{"compound": "MnSnSe4", "space_group": "P2/m, no. 10", "system": "free-standing 2D crystal, 1 layer", "method": "rVV10", "energy of cleavage [J m⁻²]": 0.38}
{"compound": "smithsonite (ZnCO3)", "space_group": "R-3c", "system": "Zn vacancy, in the growth that favours it most", "method": "r²SCAN with HSE06 band edges", "remark": "further charges may be stable", "formation energy (EF = Eg/2) [eV]": 0.64}
{"compound": "CsNa4Ag3F12", "space_group": "Im-3, no. 204", "method": "r2SCAN meta-GGA", "EFG tensor eigenvalue Vzz for Cs [×10²¹ V/m²]": 0.00, "EFG tensor eigenvalue Vzz for Na [×10²¹ V/m²]": 0.64, "quadrupole asymmetry parameter for sodium": 0.00, "absolute value of eQV_zz/h at the sodium nucleus [MHz]": 1.61, "Na NQR frequency ν_NQR (highest line) [MHz]": 0.803, "EFG tensor eigenvalue Vzz for Ag [×10²¹ V/m²]": -9.97}
{"compound": "Sr3AgAl3Ge2", "space_group": "P-62m, no. 189", "method": "r2SCAN meta-GGA", "imaginary part of the interband dielectric function at 3 eV": 14, "imaginary part of the interband dielectric function at 5 eV": 4.1}
{"compound": "Ba2Cu2SbAs", "space_group": "P-6m2, no. 187", "method": "r²SCAN+rVV10", "bulk modulus K [GPa]": 55}
{"compound": "MgGaAlTeSe3", "space_group": "P1, no. 1", "method": "r2SCAN meta-GGA", "remark": "signs depend on the cell's orientation", "SHG coefficient d22 [pm/V]": 2.86, "SHG coefficient d31 [pm/V]": 2.10, "SHG coefficient d12 [pm/V]": 1.58, "SHG coefficient d16 [pm/V]": 0.19}
{"compound": "SnH3Cl", "space_group": "Cmc21", "system": "at 4 GPa", "method": "HSE06+D3", "theoretical band-gap energy [eV]": 5.45}
{"compound": "In4Se3S", "space_group": "P6_3mc, no. 186", "method": "HSE06 hybrid DFT", "theoretical smallest direct gap [eV]": 1.28, "theoretical energy gap including spin-orbit interaction [eV]": 1.25}
{"compound": "Ruddlesden-Popper Ba2SnO4", "space_group": "I4/mmm", "method": "HSE06+D3", "cell volume per atom [Å³/atom]": 15.8, "observed": "volume = 16.17 Å³/atom (diffraction)"}
{"compound": "zirconium titanate (ZrTiO4)", "space_group": "P1, no. 1", "method": "r2SCAN meta-GGA", "longitudinal e_max [C/m²]": 1.00, "largest longitudinal piezoelectric charge coefficient [pC/N]": 5.1, "maximum shear piezoelectric coefficient d [pC/N]": 12.8, "absolute hydrostatic piezoelectric constant dh [pC/N]": 3.2, "piezoelectric voltage constant g33 maximized over crystal orientation [mV m/N]": 19.7, "highest thickness coupling coefficient k_t² [%]": 1.1}
{"compound": "NiH4I2O10·6H2O", "space_group": "P2_1/c, no. 14", "method": "r²SCAN+rVV10", "EFG tensor eigenvalue Vzz for Ni [×10²¹ V/m²]": 1.43, "quadrupole asymmetry parameter for nickel": 0.28, "absolute value of eQV_zz/h at the nickel nucleus [MHz]": 5.59, "Ni NQR frequency ν_NQR (highest line) [MHz]": 2.83, "EFG tensor eigenvalue Vzz for I [×10²¹ V/m²]": -10.9, "quadrupole asymmetry parameter for iodine": 0.68}
{"compound": "LiTl3Zr2Se6", "space_group": "C2/m, no. 12", "method": "r²SCAN+rVV10", "absolute value of eQV_zz/h at the zirconium nucleus [MHz]": 4.29, "Zr NQR frequency ν_NQR (highest line) [MHz]": 1.27}